Crystal & Symmetry & Case & Theory & Remark & Computed band gap Eg [eV] & observed \\
\hline
monoclinic GeO2 & C2, #5 & - & DD-r²SCANH & - & 8.06 & GeO2 (rutile, P42/mnm): band gap = 4.68 eV (10 K, optical absorption) \\
monoclinic Mg2Pb5S5Se2 & Cm, #8 & in the unit cell of Mg2Cd5S5Se2 & HSE & - & 1.25 & - \\
trigonal Mg3Zn3S4Se2 & P3m1, #156 & -2% strain applied along the [1-100] axis & r²SCAN50 & - & 5.63 & - \\
1:2 ordered perovskite Ba3MgTa2O9 & - & at the r2SCAN geometry & CAM-B3LYP & - & 8.07 & - \\
rhombohedral strontium nickel germanide (Sr2NiGe) & R3m, #160 & - & HSE & - & 0.00 & - \\
CsRb2RhO4 & I-4m2 & -2% uniaxial strain along [001] & HSE & - & 1.30 & - \\
GdInO3 & P63cm & - & r²SCANh & - & 3.27 & - \\
orthorhombic calcium silver oxide (CaAg2O4) & Pbcm, #57 & - & HSE & - & 2.21 & - \\
orthorhombic MoIr5RhGa intermetallic & Pmmm, #47 & - & HSE & - & 0.00 & - \\
triclinic ordered Zn0.5Cd0.5SnP1.5As0.5 & P1, #1 & - & HISS & - & 1.48 & - \\
monoclinic Cs2Al2P2S & C2/m, #12 & under biaxial strain of -1% in the (001) plane & SCAN & - & 2.19 & - \\
MgV3Si2O8 & R-3m & - & HSE & - & 3.35 & - \\
tetragonal ordered Mg0.25Zn0.75O & I-42m, #121 & +1% strain applied along the [100] axis & evGW@r²SCAN & - & 4.14 & Mg0.25Zn0.75O (alloy, P63mc): band gap = 3.83 eV (film, optical absorption) \\
monoclinic KO3Br & P21/m, #11 & - & HSE06@PBE & - & 5.74 & - \\
monoclinic thallium neodymium promethium selenide (Tl2NdPmSe4) & P2/m, #10 & - & HSE & 4f levels left out & 1.63 & - \\
monoclinic silver copper tin telluride (AgCuSnTe3) & P21/m, #11 & +0.8% strain applied along the [100] axis & GGA-PBEsol & - & 0.00 & - \\